{"compound": "bromine", "space_group": "Cmce", "method": "PET-MAD-S 1.6+D3(BJ) (machine-learned potential)", "V/N [Å³/atom]": 31, "measured": "volume = 32.25 Å³/atom (80 K, diffraction)"}
{"compound": "BeCd₆S₃Te₄", "space_group": "R3m", "system": "at 8 GPa", "method": "GGA-PBEsol", "V/N [Å³/atom]": 25}
{"compound": "CsRbTeF6", "space_group": "P3", "method": "SevenNet-l3i5 (machine-learned potential)", "V/N [Å³/atom]": 20}
{"compound": "ZrSiAs₂", "space_group": "Pm", "method": "r²SCAN", "V/N [Å³/atom]": 19}
{"compound": "LuInO3", "space_group": "R3c", "method": "r²SCAN", "V/N [Å³/atom]": 13}
{"compound": "TcLaO₂N", "space_group": "Pnma", "method": "HSE", "V/N [Å³/atom]": 12}
{"compound": "SbOBr", "space_group": "P4/nmm", "method": "rev-vdW-DF2", "V/N [Å³/atom]": 20}
{"compound": "W2MoSe4S2", "space_group": "P3m1", "method": "r2SCAN+rVV10", "V/N [Å³/atom]": 20}